DFT results

We ran r2SCAN meta-GGA on PdGa$_2$ in Fm$\bar{3}$m and found that its density is 7.87 g/cc, its E$_{compound}$ − E$_{competing}$ phases is 20 meV/atom, its cohesive energy is 3.70 eV/atom and its electronic density of states at the Fermi level N(E$_F$) is 0.35 per eV per atom. When a sheet of W2MoS5Se in Cm (2 layers) is calculated with PBE+D3(BJ), the cleavage energy E$_{cl}$ is 0.57 J/m^2. We ran DFT (PBE) on the (001) surface of In in I4/mmm and found that its work function φ is 3.81 eV. When In (I4/mmm) is measured, the work function is 4.09 eV (polycrystal, photoelectric effect). We ran r2SCAN meta-GGA on LiSrGaN$_2$ in P2/m and found that its clamped-ion permittivity ε$_∞$ computed with the r2SCAN functional is 5.80. When cobalt(III) fluoride in P4$_2$/mnm is calculated with r²SCAN+U, the largest site-resolved magnetic moment is 3.09 μ_B, the J$_s$ is 0.00 T and the energy by which FM order is favored over the best competing order is -82.9 meV per magnetic atom. Experiment gives CoF3 (rhombohedral VF3 type, R-3c) an ordered moment of 4.4 μB (for Co, neutron diffraction). We ran r²SCAN+rVV10 on B$_2$NP in P$\bar{6}$m2 (at a pressure of 4.5 GPa) and found that its electron effective mass m* is 0.11 m_e. When LiLa$_2$NiO$_6$ in R$\bar{3}$ is calculated with r2SCAN meta-GGA, the density is 6.58 g/cc, the E$_{compound}$ − E$_{competing}$ phases is 39 meV/atom, the cohesive energy is 5.61 eV/atom and the electronic density of states at the Fermi level N(E$_F$) is 0.59 per eV per atom. When NiGa in Pm$\bar{3}$m (at the lattice parameters of RuGa) is calculated with DFT (PBEsol), the magnetization M is 0.00 μ_B/atom. When Cs$_2$MnO$_3$ in P2$_1$/m is calculated with r²SCAN+U, the calculated minimum direct band gap is 2.05 eV. We ran LDA+SOC on CdI2-type tin(IV) selenide (+1% biaxial strain parallel to (0001)) (remark: doubtful: the gap is so narrow that the bands may be crossed or inverted) and found that its calculated minimum direct band gap is 0.365 eV. When unstrained SnSe2 (CdI2 type (C6), P-3m1) is measured, the smallest direct gap is 1.62 eV (direct transition, optical absorption). We ran r2SCAN meta-GGA on MgZnGe in P4/nmm and found that its density is 5.01 g/cc, its cohesive energy is 2.47 eV/atom and its electronic density of states at the Fermi level N(E$_F$) is 0.222 per eV per atom. When β-tin (at a pressure of 4 GPa) is calculated with PW91, the calculated energy band gap is 0.00 eV. In the lab, Sn (I41/amd) at ambient pressure shows a band gap of 0 eV (a metal, no gap). We ran PET-OMAD-S (machine-learned potential) on ZrVN$_2$ in R$\bar{3}$m and found that its frequency of the lowest Γ-point optical mode (negative values denote imaginary frequencies) is 84.39 cm-1. We ran r²SCAN+U+rVV10 on Be2MnI6 in Ibam (remark: the magnetic order is undecided) and found that its largest site-resolved magnetic moment is 4.50 μ_B, its J$_s$ is 0.00 T and its energy by which FM order is favored over the best competing order is 0.0 meV per magnetic atom. We ran HSE06 hybrid DFT on KSi$_2$N$_3$ in C2/c and found that its atomic volume is 12.2 Å^3/atom. We ran r²SCAN with spin-orbit coupling on Cs2CdI2Br2 in Ama2 and found that its overall uniaxial spin fraction at the conduction band minimum in r²SCAN is 51 % and its valence-band-edge valley splitting calculated with r²SCAN is 0.000 meV.